Calculated properties

- BaCu2Se2 (space group #62): hybrid DFT (HSE06) calculated least direct gap 1.69 eV, calculated band gap with spin-orbit coupling 1.65 eV; vs lab value: band gap 1.63 eV (diffuse reflectance), band gap 1.8 eV (powder, 295 K, diffuse reflectance)
- C11H14N2O4 (space group #2): r²SCAN+rVV10 calculated least direct gap 2.01 eV